crystal & symmetry & case & method & remark & result & lab value \\
\hline
FrZnF$_{4}$ & #140 & - & r²SCAN & - & energy above hull 0.0 meV/atom; density 5.93 g/cm³; formation energy with spin-orbit coupling -2.331 eV/atom & - \\
KSnO(PO$_{4}$) & #33 & Sn-on-K antisite defect, site 4a at 0.13 0.78 0.26, in the growth that favours it most & r2SCAN with HSE06 band edges & further charges may be stable & formation energy with Fermi level in mid gap -0.07 eV & - \\
LuTlS$_{2}$ & #166 & on the lattice of LuTlSe2 & PBEsol & - & mean distance to the nearest neighbour 2.884 Å; mean distance from the S site to its 3 nearest neighbours 2.737 Å & - \\
La$_{2}$SnBi & #63 & - & r2SCAN+rVV10 & - & bulk modulus 55 GPa & - \\
Na$_{2}$TlAsBr$_{6}$ & #146 & - & r2SCAN+rVV10 & - & electrons per atom (filled shells, Br 4p) 5.4; band centre from the valence band top (filled shells, Br 4p) -2.10 eV & - \\
Ba2MnP2 & Ibam & - & r2SCAN+rVV10 shifted to the HSE06 gap & - & calculated onset above band gap 0.20 eV; onset of direct absorption at 10 per μm 1.87 eV; direct absorption at 589 nm 20 per μm; efficiency of an ideal solar cell 0.5 μm thick by direct absorption 28.7 % & - \\
YVW$_{2}$O$_{8}$ & #13 & - & r2SCAN+U shifted to the HSE06 gap & - & refractive index at long wavelengths 2.55; electronic permittivity 6.51; refractive index at 589 nm 2.43; birefringence at long wavelengths 0.585; birefringence at 589 nm 0.218; onset of direct absorption at 1 per μm 1.03 eV & - \\
Sr$_{3}$AlSb$_{3}$ & #64 & free carriers (electrons) & r2SCAN + spin-orbit coupling & The undoped crystal's own electrons and holes change the coefficient by 10 μV/K or more up to 10¹⁹ per cm³ at 900 K, and the second set's often at heavier doping and lower temperature too. Those values hang on the gap, and on giving electrons and holes the same relaxation time. r2SCAN usually makes a gap too narrow. HSE06 gives these bands a gap of 0.83 eV & Seebeck coefficient at 900 K (doping 1e+18 per cm³) -216 μV/K; Seebeck coefficient at 900 K (doping 1e+19 per cm³) -378 μV/K; Seebeck coefficient at 900 K (doping 1e+20 per cm³) -216 μV/K; Seebeck coefficient at 900 K (doping 1e+21 per cm³) -78 μV/K & - \\
bilayer with MoSSe on top of PdSe$_{2}$ & - & - & r2SCAN+rVV10 with HSE06 band edges & this method failed a lab check: barrier for holes & hole barrier from the lower sheet into the upper -0.363 eV & - \\
C$_{7}$H$_{5}$Br$_{2}$NO$_{2}$ & #2 & at 2 GPa & r2SCAN+D3(BJ) & - & lattice constant a 4.058 Å; lattice constant b 8.497 Å; lattice constant c 11.32 Å; density 2.676 g/cm³; mean distance to the nearest neighbour 1.236 Å; shortest distance from O to its first shell of neighbours 0.979 Å & C7H5Br2NO2 (P-1): a = 4.259, b = 8.674, c = 12.083 Å (single crystal, 293 K, single-crystal X-ray diffraction, on the paper's own axes) \\
kesterite Ag2ZnGeS4 & I-4 & - & r2SCAN shifted to the HSE06 gap & - & calculated onset above band gap 0.11 eV; onset of direct absorption at 10 per μm 3.19 eV; direct absorption at 589 nm 0.00 per μm; efficiency of an ideal solar cell 0.5 μm thick by direct absorption 16.4 % & - \\
κ-Co$_{3}$AlC & #221 & - & r²SCAN & - & Curie temperature 339 K; mean field temperature 446 K; Curie Weiss temperature 446 K; magnon bandwidth 465 meV & - \\
Mg$_{2}$FePN$_{4}$ & #42 & - & HSE06 & doubtful: it includes the strain energy of another functional's geometry & formation energy -0.7 eV per atom & - \\
Pt2NiIn & I4/mmm & - & PBEsol+DMFT at 600 K with a fixed double counting, paramagnetic & - & paramagnet's gap by DMFT 0.0 eV; mass enhancement by DMFT 2.10; electronic heat capacity coefficient γ by DMFT, per formula unit 15.3 mJ/(mol K²); largest instantaneous local moment along one axis by DMFT 1.03 μB; paramagnet's largest lasting local moment along one axis by DMFT 0.50 μB & - \\
SrRbCl2Br & P4/mbm, No. 127 & - & PET-OMAD-S (machine-learned potential) & - & elastic constant C44 7.02 GPa; Poisson's ratio (Hill average) 0.301; longitudinal speed of sound in a polycrystal 3.253 km/s; transverse speed of sound in a polycrystal 1.734 km/s; elastic Debye temperature 177.5 K & - \\
crystalline TaTiN2 on amorphous HfO2 & - & - & r2SCAN with HSE06 band edges & a learned potential made the glass; doubtful & hole barrier 4.472 eV & - \\
ordered Cs$_{0.5}$Rb$_{0.5}$K$_{2}$OCl & #83 & - & SCAN0 & - & calculated band gap 2.7 eV & - \\
MoPt2-type VPt2 & Immm & - & MS2 & - & spin moment of V 0.93 μB & - \\
ordered Hf$_{0.5}$Zr$_{0.5}$O$_{2}$ & #4 & - & HSE06 & - & calculated least direct gap 5.41 eV; calculated band gap with spin-orbit coupling 5.34 eV & - \\
stannite-type Cu$_{2}$ZnSiSe$_{4}$ & - & at 300 K & r²SCAN & - & cubic forces at classical thermal displacements percent of harmonic 21; four phonon percent of heat carrying phonons scattering 14; tunnelling percent of conductivity 2 & - \\
Cu$_{5}$NiCo$_{2}$ & #139 & - & EAM (force field) & - & shear modulus (Hill average) 62.50 GPa; Young's modulus (Hill average) 161.5 GPa; highest zone-centre vibration of the computed cell 299.0 cm⁻¹; energy of mixing from Ni3Co and Cu3Co in the Pm-3m structure 6.554 meV/atom; Poisson's ratio (Hill average) 0.292; longitudinal speed of sound in a polycrystal 4.882 km/s & - \\
Tc$_{6}$PdPt & #187 & - & r²SCAN & - & colour CIELAB (L*) 85; colour CIELAB (a*) 0.00; colour CIELAB (b*) -3; colour CIELAB (C*) 3 & - \\
Zr$_{2}$Si/Si (111) Schottky junction, with interfacial S & - & - & r²SCAN & - & interface energy 0.37 J/m² & - \\
Cs$_{3}$ZnF$_{6}$ & #12 & - & r²SCAN & - & volume 21 Å³ per atom & - \\